Measured properties

Ba2CaIrO6 (Fm-3m, 40 atoms per cell, 298 K, diffraction) | experimental | volume of the unit cell 585.1 Å³, or 14.63 Å³ per atom